Laboratory data

Q: What conventional cell volume has been measured for MgPH13O9 (R3, hexagonal axes, 72 atoms per cell, 293 K, diffraction)?
A: 623.2 Å³.

Q: What conventional cell volume has been measured for RhSn (cubic chiral B20 (FeSi type), P213, Z = 4)?
A: 135.3 Å³.